{"formula": "CrP4", "sg": "No. 15", "xc": "r2SCAN", "volume [Å3/atom]": 15.6}
{"formula": "Hg2PoTe", "sg": "No. 65", "xc": "r²SCAN+rVV10", "volume [Å3/atom]": 38.4}
{"formula": "Ti2Ni4ZnAl", "sg": "No. 164", "case": "-1.2% uniaxial strain along [1-100]", "xc": "PBEsol", "volume [Å3/atom]": 12.8}
{"formula": "CsCo3InSn4", "sg": "P6/mmm", "xc": "r²SCAN+rVV10", "volume [Å3/atom]": 25.6}
{"formula": "Cu5Si3", "sg": "No. 12", "xc": "r2SCAN", "volume [Å3/atom]": 13.1}
{"formula": "Sr3GaBi", "sg": "No. 12", "xc": "r²SCAN+rVV10", "volume [Å3/atom]": 37.0}
{"formula": "ScSbO4", "sg": "No. 65", "xc": "PBEsol", "volume [Å3/atom]": 11.9}
{"formula": "Ga2Al2As3Sb", "sg": "No. 5", "case": "-2% biaxial strain in the (001) plane", "xc": "r²SCAN+rVV10", "volume [Å3/atom]": 23.5}
{"formula": "Gd3Ga5O12", "sg": "No. 230", "experiment": "volume 11.87 Å³/atom (diffraction)", "xc": "vdW-DF-cx", "volume [Å3/atom]": 11.9}
{"formula": "Fr2MoAgCl6", "sg": "No. 225", "xc": "r²SCANh", "volume [Å3/atom]": 28.7}
{"formula": "Cr2GaC", "sg": "No. 194", "xc": "LAK", "volume [Å3/atom]": 12.4}
{"formula": "SnGe3Se2Te2", "sg": "No. 160", "case": "-2.25% uniaxial strain along [1-100]", "xc": "r²SCAN+rVV10", "volume [Å3/atom]": 26.0}